First-principles data

At the Boltzmann equation in r²SCAN level, Hf3Al3N [Fd-3m, cubic] (remark: without scattering by electrons; metallic, and in good metals electrons carry most of the heat; the lattice part leaves out scattering by electrons, so may be too high) shows a ratio of the best direction's lattice thermal conductivity to the worst's at 300 K by the Boltzmann equation in r2SCAN of 1.00, a lattice thermal conductivity in its worst direction at 300 K by the Boltzmann equation in r2SCAN of 6.21 W/(m K) and a mean lattice thermal conductivity in r2SCAN at 300 K of 6.2 W/(m K).
According to Boltzmann equation in r²SCAN+rVV10, CdZnPb2As4 [I-4, tetragonal] (remark: without scattering by electrons; metallic, and in good metals electrons carry most of the heat; the lattice part leaves out scattering by electrons, so may be too high) has a ratio of the best direction's lattice thermal conductivity to the worst's at 300 K by the Boltzmann equation in r2SCAN of 1.11, a lattice thermal conductivity in its worst direction at 300 K by the Boltzmann equation in r2SCAN of 7.32 W/(m K) and a mean lattice thermal conductivity at 300 K by the Boltzmann equation in r2SCAN of 7.87 W/(m K).
According to Boltzmann equation in r²SCAN, MgZn7O8 [P3m1, trigonal] has a ratio of the best direction's lattice thermal conductivity to the worst's at 300 K by the Boltzmann equation in r2SCAN of 1.18, a lattice thermal conductivity in its worst direction at 300 K by the Boltzmann equation in r2SCAN of 27.34 W/(m K), a mean width of the phonons, as a share of their frequency, at 300 K by the Boltzmann equation in r2SCAN of 0.90 % and a mean lattice thermal conductivity in r2SCAN at 300 K of 29.02 W/(m K).
At the Boltzmann equation in r²SCAN level, pyrite-type NiS2 [Pa-3, cubic] (remark: without scattering by spins) shows a ratio of the best direction's lattice thermal conductivity to the worst's at 300 K by the Boltzmann equation in r2SCAN of 1.00, a lattice thermal conductivity in its worst direction at 300 K by the Boltzmann equation in r2SCAN of 10.67 W/(m K) and a mean lattice thermal conductivity in r2SCAN at 300 K of 10.67 W/(m K). When NiS2 (Pa-3) is measured, the thermal conductivity is 6.7 W/(m K) (polycrystal, 300 K, PPMS thermal transport option).
According to Boltzmann equation in r²SCAN, Mg5CdS6 [C2/m, monoclinic] has a ratio of the best direction's lattice thermal conductivity to the worst's at 300 K by the Boltzmann equation in r2SCAN of 1.14, a lattice thermal conductivity in its worst direction at 300 K by the Boltzmann equation in r2SCAN of 4.18 W/(m K), a mean width of the phonons, as a share of their frequency, at 300 K by the Boltzmann equation in r2SCAN of 2.39 %, a mean lattice thermal conductivity at 300 K by the Boltzmann equation in r2SCAN of 4.42 W/(m K) and a mean lattice thermal conductivity in r2SCAN at 300 K in grains of 20 nm of 2.46 W/(m K).
According to Boltzmann equation in r²SCAN+rVV10, HgIn4As4Se [R3m, rhombohedral] (remark: without scattering by electrons) has a ratio of the best direction's lattice thermal conductivity to the worst's at 300 K by the Boltzmann equation in r2SCAN of 3.37, a lattice thermal conductivity in its worst direction at 300 K by the Boltzmann equation in r2SCAN of 1.06 W/(m K) and a mean lattice thermal conductivity in r2SCAN with dispersion forces at 300 K of 2.74 W/(m K).
According to Boltzmann equation in r²SCAN, MgCo2O4 [P4_122, tetragonal] (remark: without scattering by spins) has a ratio of the best direction's lattice thermal conductivity to the worst's at 300 K by the Boltzmann equation in r2SCAN of 1.05, a lattice thermal conductivity in its worst direction at 300 K by the Boltzmann equation in r2SCAN of 30.45 W/(m K) and a mean lattice thermal conductivity at 300 K by the Boltzmann equation in r2SCAN of 30.99 W/(m K).
At the Boltzmann equation in r²SCAN+rVV10 level, HgSnAs2 [I-42d] (remark: without scattering by electrons) shows a ratio of the best direction's lattice thermal conductivity to the worst's at 300 K by the Boltzmann equation in r2SCAN of 1.03, a lattice thermal conductivity in its worst direction at 300 K by the Boltzmann equation in r2SCAN of 0.97 W/(m K) and a mean lattice thermal conductivity at 300 K by the Boltzmann equation in r2SCAN of 1.00 W/(m K).